calcite-type CrBO3: theory against experiment

Volume. Calculations give 8.534 Å³/atom with PBEsol, 8.84 Å³/atom with PBE, 8.59 Å³/atom with r²SCANh, 8.64 Å³/atom with r2SCAN, 9.057 Å³/atom with PET-OMat-S (machine-learned potential), 8.291 Å³/atom with LDA, 8.58 Å³/atom with r²SCAN+rVV10, 9.09 Å³/atom with PBE+U, 9.008 Å³/atom with MACE-MPA-0 (machine-learned potential), 8.61 Å³/atom with r²SCAN+U+rVV10, 8.68 Å³/atom with r²SCAN+U and 8.61 Å³/atom with HSE06. Experiment gives 8.59 Å³/atom (diffraction).

Lattice constant c. Calculations give 14.59 Å with PBE+U, 14.28 Å with r2SCAN and 14.16 Å with PBEsol. Experiment gives 14.23 Å (diffraction).

Thermal expansion at 300 K. Calculations give 4.8 10⁻⁶/K with r²SCAN, quasi-harmonic to first order and 4.9 10⁻⁶/K with r2SCAN. Measurements give 6 10⁻⁶/K (powder, 295 to 903 K, high-temperature X-ray diffraction).